[DFT-r2SCAN] yttrium aluminum oxide (YAlO₃) (P6₃cm): ΔEf = -3.54 eV per atom [experimental value: YAlO3 (perovskite, Pnma): formation enthalpy -1813.4 kJ/mol, or -3.7589 eV/atom (298 K)]
[DFT-r2SCAN] barium lutetium oxide (Ba₂LuO₄) (I4/mmm): magnetic moment on the lutetium atom = 0.13 μB
[DFT-r2SCAN] ZrCu2Zn (Fm-3m), (110) surface, ending in ZrCu2Zn over ZrCu2Zn: surface energy per unit area = 1.82 J m-2
[DFT-HSE06] InAsSe (Pnma): calculated minimum direct band gap = 1.27 eV
[r2SCAN with HSE06 band edges] AgIr(SO4)2 (C2/m), Cd on Ag's site, in the growth that favours it most (remark: further charges may be stable): formation energy (charge +1, Fermi level at VBM) = 0.12 eV, formation energy (charge 0, Fermi level at VBM) = 2.32 eV
[r2SCAN+rVV10] GeO₂(10-11) [P3₁21]/Sr₄As₂O(001) [I4/mmm]: shortest nearest-neighbour distance across the interface = 2.30 Å, interfacial dipole energy = 1.35 eV
[DFT-r2SCAN] layered perovskite NaLaTiO₄: ⟨q_Bader⟩(Na) = 0.89 e, ⟨q_Bader⟩(La) = 2.12 e, ⟨q_Bader⟩(Ti) = 2.26 e, ⟨q_Bader⟩(O) = -1.32 e
[DFT-r2SCAN] intermetallic Rh₅Ga₆ (Immm): Drude plasma energy ħΩ_p = 4.16 eV, √⟨v_F²⟩ = 5.68 ×10⁵ m/s, ρ0 × λ = 17.5 ×10⁻¹⁶ Ω m², ωp,min = 3.21 eV, maximum Drude plasma frequency = 5.52 eV, product of resistivity and electron mean free path along the most favourable axis = 9.82 ×10⁻¹⁶ Ω m²
[rev-vdW-DF2] SbAs₉Cl₂₆ (P1): net magnetic moment μ = 0.00 μ_B/atom
[DFT-HSE06] SrMgAg2Ga2 (P-3m1): lowest zone-center optical phonon frequency (negative if imaginary) = 60.65 cm-1
[WC] intermetallic SrZn₃Ga (I4mm): average DOS within approximately ±0.2 eV of the Fermi level = 0.425 states/eV per atom
[r2SCAN+rVV10] In3IBrCl (P21/m): calculated bandgap = 1.47 eV
[DFT-r2SCAN] intermetallic YbPdCu₄ (F-43m): DOS(EF) (with SOC) = 1.04 per eV per atom
[WC] fluorite-type CoSi₂ (Fm-3m), +1% biaxial strain in the (001) plane: average DOS within approximately ±0.2 eV of the Fermi level = 0.348 states/eV per atom, mean carrier speed at the Fermi energy = 7.384 10⁵ m/s
[DFT-HSE06] Ag₂GeS₃ (P2₁/c), (001) surface, 11.7 Å film: calculated bandgap = 2.76 eV [experimental value: bulk Ag2GeS3 (Cmc21): band gap 1.98 eV (optical absorption edge)]
[PET-MAD-S 1.6 (machine-learned potential)] francium potassium gallium chloride (Fr₂KGaCl₆) (Fm-3m): polycrystalline longitudinal elastic wave velocity vl = 3.028 km s⁻¹, speed of sound (shear waves, polycrystal) = 1.660 km s⁻¹, elastic-constant Debye temperature TD = 175.7 K
[r2SCAN+rVV10] CrPd14Te (P4/mmm): average DOS within approximately ±0.4 eV of the Fermi level = 1.158 states/eV per atom, spin polarization around the Fermi energy = 21.07 %, maximum spin magnetic moment on a single atom = 3.475 μB
[r2SCAN+rVV10] C₁₀H₁₂N₄O₂SZn (P-1): abs(CQ) for S = 32.1 MHz, highest S NQR frequency = 16.1 MHz
[DFT-r2SCAN] cation-ordered wurtzite Zn₃WN₄: powder SHG coefficient = 11.5 pm/V, largest nonlinear optical coefficient d with fundamental and second harmonic polarised in the same direction = 18.0 pm/V, nonlinear optical Miller delta δM = 0.075 pm/V
[DFT-HSE06] ZrTe (P-6m2), +0.8% biaxial strain in the (10-10) plane: lowest zone-center optical phonon frequency (negative if imaginary) = 201.9 cm-1
[DFT-HSE06] silver nickel rhodium oxide (Ag₂Ni₂RhO₆) (C2/m): calculated bandgap = 0.22 eV
[DFT-r2SCAN] niobium vanadium oxide (NbVO₅) (P4/nmm): net magnetic moment μ = 0.00 μ_B/atom
[r2SCAN+U+rVV10] albertiniite (FeSO₃·3H₂O): average volume per atom = 8.9 Å³ per atom
[DFT-r2SCAN] bcc Na, (100) surface, terminated by a half-occupied layer of Na, with Na beneath: workfunction = 2.65 eV [experimental value: Na (Im-3m): work function 2.7 eV (polycrystal)]